Calculated properties

crystal & space group & case & theory & volume [Å³/atom] & observed \\
\hline
hexagonal CaAu$_{2}$ & P6/mmm & - & DFT (PBEsol) & 21.7 & CaAu2 (Imma): volume 21.88 Å³/atom (diffraction) \\
tetragonal ZrTi$_{2}$Pd$_{4}$Sb$_{4}$ & I$\bar{4}$2m & - & r2SCAN meta-GGA & 21.8 & - \\
rhombohedral Ba$_{2}$Sr$_{2}$Bi$_{3}$SnO$_{12}$ & R$\bar{3}$ & - & r2SCAN+rVV10 & 15.4 & - \\
Ba6RhI3Br2 & C2/m & - & r2SCAN+rVV10 & 40.1 & - \\
cubic InGa$_{3}$Se$_{4}$ & Pm$\bar{3}$m & - & HSE06 hybrid DFT & 21.8 & - \\
ε-Ag$_{3}$Sn & - & - & DFT (PBEsol) & 18.2 & volume 18.49 Å³/atom (diffraction) \\
cubic NiIrCuSn & F$\bar{4}$3m & - & r2SCAN meta-GGA & 14.1 & - \\
monoclinic Ra$_{2}$Yb(BO$_{3}$)$_{2}$ & C2/m & - & r2SCAN meta-GGA & 14.7 & - \\
orthorhombic Ti$_{2}$CoIrGe$_{2}$ & Pmc2$_{1}$ & - & r2SCAN+rVV10 & 14.3 & - \\
chalcopyrite magnesium silicon arsenide & - & - & DFT (PBEsol) & 23.4 & - \\
tetragonal SnSi$_{7}$C$_{8}$ & P$\bar{4}$m2 & - & r2SCAN+rVV10 & 10.9 & - \\
monoclinic La$_{2}$CuTe$_{4}$ & P2$_{1}$/m & - & r2SCAN+rVV10 & 30.1 & - \\
tetragonal HfTiGe$_{2}$O$_{8}$ & I$\bar{4}$ & (001) biaxial strain, ε = -1.6% & rSCAN & 9.7 & - \\
CsCl-type LaHg & Pm$\bar{3}$m & - & r2SCAN meta-GGA & 29.6 & volume 28.85 Å³/atom (diffraction) \\
orthorhombic Mo$_{2}$Ni$_{6}$Ir & Fmmm & - & r2SCAN meta-GGA & 12.0 & - \\
trigonal SrCr$_{2}$F$_{6}$ & P$\bar{3}$1m & - & r2SCAN+rVV10 & 14.7 & - \\
orthorhombic BaInPb & Pnma & - & r2SCAN meta-GGA & 35.0 & - \\
hexagonal Ba$_{3}$Sr$_{3}$AuIn$_{2}$ & P$\bar{6}$2m & - & r2SCAN meta-GGA & 42.0 & - \\
triclinic C$_{19}$H$_{15}$N$_{3}$ & P$\bar{1}$ & - & r2SCAN+rVV10 & 9.3 & - \\
Mg2In2Sn & C2/c & - & r2SCAN meta-GGA & 25.4 & - \\
3R-tantalum disulfide & - & - & r2SCAN+rVV10 & 19.6 & TaS2 (Fmm2): volume 35.06 Å³/atom (diffraction) \\
triclinic Zr$_{3}$PtS$_{4}$Se$_{2}$Te$_{2}$ & P1 & - & PET-OMat-S+D3(BJ) (machine-learned potential) & 23.3 & - \\
tetragonal La$_{2}$Pd$_{3}$AgZn$_{4}$ & P$\bar{4}$m2 & - & r2SCAN meta-GGA & 19.7 & - \\
tetragonal CeB$_{4}$ (cerium tetraboride) & P4/mbm & - & vdW-DF3-opt2 & 10.4 & volume 10.62 Å³/atom (diffraction) \\
tetragonal Ba$_{4}$Sr$_{4}$Mg & I4/m & - & r2SCAN meta-GGA & 57.1 & - \\
GaPSe2S2 & P222 & - & r2SCAN+rVV10 & 26.8 & - \\
rhombohedral Ni$_{4}$P$_{3}$S$_{5}$ & R3 & - & r2SCAN meta-GGA & 14.4 & - \\
orthorhombic Mn$_{2}$B$_{2}$Si & Cmmm & - & r2SCAN+rVV10 & 8.3 & - \\
orthorhombic Zr$_{2}$AuCu & Pmm2 & - & PET-OMat-S (machine-learned potential) & 18.7 & - \\
tetragonal Y$_{2}$IrAg & P4/mmm & - & r2SCAN meta-GGA & 21.9 & - \\
orthorhombic praseodymium scandate & - & - & r2SCAN meta-GGA & 13.2 & volume 13.01 Å³/atom (298 K, diffraction) \\
orthorhombic MgIr$_{3}$ & Imm2 & - & mBEEF & 13.9 & - \\